First-principles data

Within r²SCAN, CaRu3O12 (space group R3c) is found to have a density of states at the Fermi level of 0.49 per eV per atom. Within r²SCAN, BeCu2SiS4 (space group #121) is found to have a rate of change of the top mode's frequency with pressure of 6.7 cm-1/GPa, a Grüneisen parameter γi of the highest-wavenumber mode of 1.11, a γ_min for phonon modes with ω ≥ 50 cm-1 of 0.19 and a bulk modulus of 94 GPa. SnSe (tin selenide) (space group #11) was studied in r²SCAN, where its cell volume per atom equals 27.9 Å^3/atom. As measured, SnSe (Fm-3m) has a volume of 27.27 Å³/atom (diffraction). Within r2SCAN+rVV10, Ge2H7NS (space group #9) is found to have an enthalpy of formation of -0.13 eV/atom. Within LDA, Rh3Cu (space group #123) is found to have a cell volume per atom of 12.8 Å^3/atom. InCoAgF6 (space group #163) was studied in r2SCAN+U, where its average on-site IFC (Ag) equals 53 N/m, its average on-site IFC (Co) equals 205 N/m, its average on-site IFC (In) equals 340 N/m and its average on-site IFC (F) equals 107 N/m. Within PET-OMat-S (machine-learned potential), Ag8Ni (space group #139) is found to have a wavenumber of the lowest-lying optical phonon at the Brillouin zone centre (negative if imaginary) of 78.48 cm⁻¹. Within r²SCAN, Cu3VO6 (space group Cmc21) is found to have a magnetic moment of 0.00 μ_B/atom.